Computed values

| formula | space group | case | method | remark | average volume per atom [Å^3/atom] | expt. |
|---|---|---|---|---|---|---|
| BiSO | I4/mmm | - | PBEsol | - | 18.5 | - |
| barium orthosilicate | P2_1/m | - | r2SCAN | - | 17.7 | Ba2SiO4 (Pnma): volume 15.84 Å³/atom (diffraction) |
| Sn2AuRh | P-3m1 | - | LDA | - | 19.9 | - |
| Ba3SiSe2S2O | Cm | - | LDA | - | 27.5 | - |
| C2H4N2O4 | P-1 | - | r2SCAN+rVV10 | - | 9.3 | volume 9.93 Å³/atom (100 K, diffraction) |
| AgKO2 | C2/m | - | PBEsol+D3 | doubtful: it relaxed to a cell whose proportions differ from the given one's by over 8% | 15.2 | - |
| CeHfSi2O8 | I-4m2 | - | r2SCAN | - | 11.7 | - |
| Mn7C | C2/m | - | r2SCAN | - | 13.3 | - |
| CsKAuBi | Ama2 | - | r2SCAN+rVV10 | - | 39.0 | - |
| CuPtTb2 | P2_1/m | - | r2SCAN | - | 21.8 | - |
| Heusler GaFe2Ti | - | biaxial ε∥ = +0.75%, (001) plane | MACE-MPA-0 (machine-learned potential) | - | 12.6 | unstrained GaFe2Ti (Fm-3m): volume 12.54 Å³/atom (diffraction) |
| Mo5Nb2Hf | I4/mmm | - | PET-OMAD-S (machine-learned potential) | - | 16.3 | - |
| Nb3TiBa4O12 | Im-3m | - | r2SCAN+U | - | 13.6 | - |
| L12 Pd3Y | Pm-3m | - | PBEsol | - | 16.7 | volume 16.83 Å³/atom (diffraction) |
| In2Ga4P3Bi3 | P3m1 | - | PET-OMat-S (machine-learned potential) | - | 28.8 | - |
| rock-salt zinc selenide | - | pressurized to 4 GPa | PBEsol | - | 17.5 | ZnSe (F-43m) at ambient pressure: volume 22.55 Å³/atom (diffraction) |
| L12 InPt3 | - | - | PET-OMAD-S (machine-learned potential) | - | 15.9 | volume 15.86 Å³/atom (diffraction) |
| CsCl-type GaRh | - | - | vdW-DF3-opt2 | - | 13.8 | volume 13.55 Å³/atom (diffraction) |
| ordered Hf1.5Zr1.5N | R32 | - | r2SCAN | - | 17.7 | - |
| AlBeMgAgTe4 | I-4 | - | r2SCAN+rVV10 | - | 28.8 | - |
| TaSc4Lu2O12 | P1 | - | PBEsol | - | 11.7 | - |
| Co2PdFeMn2 | P4mm | - | SevenNet-l3i5 (machine-learned potential) | - | 12.9 | - |
| FeRb2F5 | P4/mmm | ε_[001] = -1.5%, uniaxial | PET-OMat-S (machine-learned potential) | - | 20.1 | unstrained FeRb2F5 (Pnma): volume 16.48 Å³/atom (diffraction) |
| ScSb2 | I4/mcm | - | PBEsol | - | 23.9 | - |
| BiSc2LiO6 | R3 | R3-ordered, unlike-pair fraction 75% | r2SCAN | - | 12.0 | - |
| D023 HfAl3 | I4/mmm | - | revTPSS | - | 16.8 | - |
| C25H27N3O4 | P1 | - | r2SCAN+rVV10 | - | 9.2 | - |
| Ca2Ag2PbSn3 | Cm | at 0.5 GPa | r2SCAN | - | 25.4 | - |
| PbHg5S2Te4 | P3m1 | - | PBEsol | - | 32.9 | - |
| PdNbTa10 | Cmmm | - | r2SCAN | - | 18.1 | - |
| Ga2NbTi3N2 | P3m1 | - | PBEsol | - | 12.9 | - |
| Sr3TiNb2O9 | P-3m1 | - | r2SCAN+U | - | 12.8 | - |